Computed values

As measured, Na2GeO3 (Cmc21) has a refractive index of 1.59 (orthorhombic, at 589 nm, single value). r2SCAN shifted to the HSE06 gap predicts that orthorhombic sodium germanate (space group Cmc2₁, No. 36) has a refractive index at 589 nm (along a) of 1.64, a refractive index at 589 nm (along b) of 1.62 and a refractive index at 589 nm (along c) of 1.60. r2SCAN+rVV10 predicts that hexagonal YCaTe₂ (space group P6₃/mmc, No. 194) (remark: the crystal is unstable) has an energy to give off solid Te of 2.35 eV per Te atom. DFT-r2SCAN gives rhombohedral Ta₂Al₂BeO₉ (space group R-3c, No. 167) a net moment of 0.00 μB/atom. r2SCAN+rVV10 predicts that amorphous Ge41As21Te22Se16 (remark: a learned potential made the glass; this method failed its lab check; its conductivities tend to be low) has a Allen-Feldman thermal conductivity at 300 K of 0.175 W/(m K) and a thermal diffusivity at 300 K of 0.124 mm²/s. DFT-PBEsol gives Ti3NbC2N2 (space group R-3m) a density of states within about 0.2 eV of the Fermi level of 0.359 states/eV per atom. r2SCAN+DMFT at 600 K with a fixed double counting gives trigonal Ir₃Si₂ (space group P-3m1, No. 164) a magnetic ions' share of the states at the poorer edge of the gap by DMFT, taken as 0 if there is no gap or a wide band sets it of 0.00 %. BLYP gives tetragonal MoNb₂Zr (space group P4/mmm, No. 123) a density of states within about 0.2 eV of the Fermi level of 1.162 states/eV per atom and a mean Fermi velocity of 4.399 10⁵ m/s. Measurements on CdS (F-43m) find a formation enthalpy of -148 kJ/mol (at 298 K, by oxide melt solution calorimetry). HSEsol gives zinc-blende CdS (space group F-43m) an energy of formation of -0.76 eV/atom. r2SCAN + SOC gives tetragonal Co₈Nb (space group I4/mmm, No. 139) an orbital moments (spins along a, Nb) of -0.012 μB. HISS gives tetragonal Al₃Mo₂ (space group I4/mmm, No. 139) (-1.2% (001) biaxial strain) a volume of 14.8 Å³/atom. EAM (force field) predicts that TaMoW8 (space group P-1) has a lowest optical phonon at the zone centre (negative if imaginary) of 114.4 cm⁻¹. DFT-r2SCAN gives orthorhombic TbK₂Cl₅ (space group Pnma, No. 62) a density of 3.19 g/cm³ and an energy above competing phases of -23 meV/atom. DFT-r2SCAN predicts that hexagonal BiCO₃F (space group P-62m, No. 189) (remark: signs depend on the cell's orientation) has a second-harmonic coefficient (d11) of 2.00 pm/V. When SnMnRh2 (Fm-3m) is measured, a = 6.242 Å (L2_1 Heusler, 293 K). r2SCAN+D4 gives full-Heusler SnMnRh₂ a lattice constant a of 6.233 Å. r2SCAN+rVV10 predicts that tetragonal AgNa₂PSe₄ (space group I-4, No. 82) has a mean Bader charge (Na) of 0.87 e, a mean Bader charge (Ag) of 0.31 e, a mean Bader charge (P) of 0.53 e and a mean Bader charge (Se) of -0.64 e. BLYP predicts that SrIr4P3 (space group P4/mmm) has a computed band gap of 0.00 eV. r2SCAN + SOC predicts that monoclinic TiMn₂O₆ (space group C2/m, No. 12) has a magnetic anisotropy constant of 0.43 MJ/m³ and a magnetic anisotropy energy of 0.13 meV per magnetic atom. DFT-r2SCAN gives CaHg2 (space group P6/mmm) a root mean square Fermi speed of 0.80 ×10⁶ m/s, a coupling weighted logarithmic mean phonon energy of 5.9 meV, a coupling weighted root mean square phonon energy of 9.1 meV, a lambda times mean square phonon energy of 40 meV², a phonon energy below which half of lambda lies of 4.7 meV and a highest phonon energy of 25 meV. DFT-r2SCAN gives trigonal Fe₂TiP₂ (space group P-3m1, No. 164) a nearest neighbours (Fe–P) of 2.20 Å and a nearest neighbours (Ti–P) of 2.59 Å. DFT-PBEsol gives Au3InSb2 (space group I4/mmm) a density of states within about 0.4 eV of the Fermi level of 0.427 states/eV per atom. r2SCAN+D3(BJ) predicts that triclinic scandium dioxide (space group P-1, No. 2) (uniaxially strained by +1% along [001]) has a volume of 10.9 Å³/atom. r2SCAN + SOC gives n-type carriers in orthorhombic AlCsSiO₄ (space group Pna2₁, No. 33) a Seebeck coefficient at 900 K (doping 1e+18 per cm³) of -530 μV/K, a Seebeck coefficient at 900 K (doping 1e+19 per cm³) of -333 μV/K and a Seebeck coefficient at 900 K (doping 1e+20 per cm³) of -152 μV/K. r2SCAN+rVV10 predicts that monoclinic Ba₆AsTe₂I₃ (space group C2/m, No. 12) has a plasma frequency of 2.93 eV, a rms Fermi velocity of 6.14 ×10⁵ m/s, a resistivity times mean free path of 36.1 ×10⁻¹⁶ Ω m², a lowest plasma frequency of 2.70 eV, a highest plasma frequency of 3.05 eV and a resistivity times mean free path along best axis of 33.7 ×10⁻¹⁶ Ω m². DFT-r2SCAN gives orthorhombic MgTeO₄ (space group Cmmm, No. 65) (T = 600 K) a cubic forces at classical thermal displacements percent of harmonic of 18, a four phonon percent of heat carrying phonons scattering of 11 and a tunnelling percent of conductivity of 3. DFT-r2SCAN predicts that tetragonal MnRh₂Ge (space group P4/mmm, No. 123) has a resistivity times mean free path along worst axis of 31.0 ×10⁻¹⁶ Ω m² and a spin polarisation of current of 33 %. DFT-r2SCAN gives orthorhombic Au₃CuCa₄ (space group Pmm2, No. 25) a resistivity times mean free path along worst axis of 20.7 ×10⁻¹⁶ Ω m². r2SCAN+rVV10 gives tetragonal Mg₂Si₃Te₄S₄ (space group I-42m, No. 121) a volume of 32.4 Å³/atom. r2SCAN+rVV10 predicts that glassy Ge₈Si₃₄Se₅₈ (remark: a learned potential made the glass) has a harmonic heat capacity (100 K) of 0.229 J/(g K), a harmonic heat capacity (150 K) of 0.287 J/(g K), a harmonic heat capacity (200 K) of 0.324 J/(g K), a harmonic heat capacity (250 K) of 0.348 J/(g K), a harmonic heat capacity (300 K) of 0.363 J/(g K) and a harmonic heat capacity (400 K) of 0.381 J/(g K). r2SCAN with HSE06 band edges gives an oxygen monovacancy in stibiocolumbite (NbSbO₄) (Wyckoff site 4a, (x, y, z) = (0.08, 0.7, 0.44), atomic chemical potentials minimizing the defect formation energy) (remark: further charges may be stable) a formation energy with Fermi level at valence band top (charge +2) of -3.09 eV and a formation energy with Fermi level at valence band top (charge 0) of 2.81 eV. r2SCAN+SOC predicts that tetragonal SnPt₂Sc (space group I4/mmm, No. 139) has a density of states within about 0.2 eV of the Fermi level of 0.483 states/eV per atom and a mean Fermi velocity of 6.024 10⁵ m/s. TM predicts that rhombohedral LuSiO (space group R-3m, No. 166) has a hole mass (harmonic mean over directions) of 0.543 m_e. DFT-r2SCAN predicts that CaLa2HfO6 (space group R3) has a volume of 14.8 Å³/atom.